Task: estimate the r²SCAN result for RuMnCaSi2 (space group P4/nmm).
Answer: magnetic moment 0.00 μ_B/atom

Q: What does r²SCAN give for Sn17In2 (space group P1)?
A: The mean atomic volume is 36.7 Å^3/atom.

Task: estimate the PBE result for Sn2Pt5 (space group P4/mmm).
Answer: crystallographic density Dx 15.96 g cm⁻³, cohesive energy 5.21 eV per atom and Fermi-level density of states 0.20 per eV per atom

Q: What does PBEsol with the coupling to phonons give for Ga5InHg2Ac2 (space group P-4m2)?
A: The linear specific heat coefficient is 4.63 mJ/(mol K²).

Task: estimate the PET-OMAD-S (machine-learned potential) result for calcium carbide (space group I4/mmm) (+1.6% (100) biaxial strain).
Answer: strain-induced change in total energy 4.335 meV per atom and average in-plane normal stress (+ tensile, − compressive) 2.705 GPa

Task: estimate the PBE result for Cu2NbTi (space group P-6m2).
Answer: mean atomic volume 15.0 Å^3/atom

Task: estimate the PBEsol result for ordered Mg0.5Cd0.5F2 (space group Cmmm) (-0.5% (001) biaxial strain).
Answer: theoretical bandgap 4.05 eV

Task: estimate the r²SCAN result for ordered Ba0.5Sr0.5NbO3 (space group P4/mmm).
Answer: average interband ε2 from 800 to 2500 nm 0.3, average 700–1350 nm optical absorption per particle volume for a small spherical nanoparticle in water 53.0 μm² per μm³ and average 400–700 nm optical absorption per particle volume for a small spherical nanoparticle in water 10.5 μm² per μm³

Q: What does PBE give for PbTiZr2 (space group Fm-3m)?
A: The crystallographic density Dx is 8.28 g cm⁻³, the cohesive energy is 5.14 eV per atom and the Fermi-level density of states is 0.50 per eV per atom.

Task: estimate the r2SCAN+rVV10 result for ThTiBr4Cl4 (space group C2).
Answer: theoretical bandgap 2.15 eV

Q: What does PBEsol give for fcc yttrium dihydride?
A: The phonon-limited resistivity along the most conductive direction at 300 K is 12.83 μΩ·cm, the resistivity anisotropy ρ_max/ρ_min is 1.00, the resistivity due to phonon scattering at 77 K, calculated with Ziman's formula is 1.65 μΩ·cm, the temperature coefficient of resistivity (TCR) due to electron-phonon scattering at 300 K is 0.416 % per K, the electron momentum relaxation time at 300 K (Drude model) is 17.7 fs and the ħω_p (PBEsol) is 4.64 eV.
When YH2 (Fm-3m) is measured, the plasma energy is 4.45 eV (film, ellipsometry).

Task: estimate the PBE result for ZrCrB4 (space group Cmmm).
Answer: incompressibility 252 GPa